ilmenite-type MgGeO3 (space group R-3) by PBEsol -> αV/3 (300 K) 7.490 10⁻⁶/K, CTE perpendicular to c at 300 K 6.679 10⁻⁶/K, αc at 300 K 9.113 10⁻⁶/K, Grüneisen parameter at 300 K 1.300, Cp(300 K) 90.30 J/(mol K), entropy (298.15 K) 71.20 J/(mol K); vs experiment: linear thermal expansion coefficient 7.77 10⁻⁶/K (333 K, X-ray powder diffraction), linear thermal expansion coefficient 6.84 10⁻⁶/K (in the basal plane, 315 K, X-ray powder diffraction); MgGeO3 (phase not stated): standard entropy 70.5 J/(mol K) (298 K)
cubic perovskite SrPdH3 by r²SCAN, harmonic, at constant volume -> isochoric heat capacity at 298 K from r2SCAN harmonic lattice dynamics 72.0 J/(mol K)
GaO (space group P21/m) by a learned potential, harmonic, at constant volume, on a structure that the potential relaxed and DFT didn't -> constant-volume heat capacity CV at 298 K (MLIP, harmonic approximation) 39.0 J/(mol K)
AuCu3-type ScIn3 by PET-OMAD-S (machine-learned potential) -> αV/3 (300 K) 15.89 10⁻⁶/K, Grüneisen parameter at 300 K 1.639, Cp(300 K) 99.24 J/(mol K), entropy (298.15 K) 167.20 J/(mol K)
Y2NiAu3Ge4 (space group P-4m2), element: Y by a learned potential, harmonic, on a structure that the potential relaxed and DFT didn't -> edge ratio ν_high/ν_low of the lowest-lying vibrational band gap predicted by an ML potential (1 for a gapless spectrum) 1.14, zero-point energy from a machine-learned potential 24.3 meV atom⁻¹, MLIP vibrational entropy S_vib at 298 K 417 J/(mol K), Y-projected average phonon frequency ⟨ω⟩ (ML potential) 114 cm^-1, 1D u_rms (Y, 298 K, ML potential) 0.093 Å
CaO, at 12 GPa by LDA -> αV/3 (300 K) 6.730 10⁻⁶/K, Grüneisen parameter at 300 K 1.337, Cp(300 K) 40.12 J/(mol K), entropy (298.15 K) 33.80 J/(mol K); vs experiment: CaO (Fm-3m) at ambient pressure: linear thermal expansion coefficient 13 10⁻⁶/K (ceramic, 293 to 1273 K), Grüneisen parameter 1.35 (300 K), heat capacity 42 J/(mol K) (298.15 K, evaluated compilation); CaO (cubic, Fm-3m) at ambient pressure: standard entropy 9.5 cal/(mol K)
LiVO3 (space group Cmce) by PBEsol, harmonic, at constant volume -> vibrational heat capacity at 298 K from PBEsol harmonic phonon calculations 90.5 J/(mol K)
Tm2Cd6Zn (space group C2/m) by PBEsol, quasi-harmonic to first order, at constant pressure, with the electrons' part, if any -> heat capacity at constant pressure at 300 K by PBEsol 230.4 J/(mol K)
LaPtIn (space group P-62m) by r²SCAN with the coupling to phonons -> electronic heat capacity coefficient γel (r2SCAN functional) 8.89 mJ/(mol K²); vs experiment: Sommerfeld coefficient 7.35 mJ/(mol K²) (at a low temperature, from the heat capacity, on a polycrystal)
ZnAl2GeN4 (space group I-42m), element: Ge by r²SCAN+rVV10, harmonic, at constant volume -> isochoric heat capacity at 298 K from r2SCAN harmonic lattice dynamics 128.8 J/(mol K)
ScTi3O6 (space group R3), double counting: following, kelvin: 600 by PBEsol+DMFT at 600 K -> proportion of states on the magnetic ions at the poorer edge of the DMFT band gap, defined as 0 if the gap is absent or set by a broad band 0.0 %, electronic heat capacity coefficient by DMFT 21 mJ/(mol K²)
PdCuSn2 (space group P-3m1) by PBEsol, harmonic, at constant volume -> vibrational heat capacity at 298 K from PBEsol harmonic phonon calculations 96.4 J/(mol K)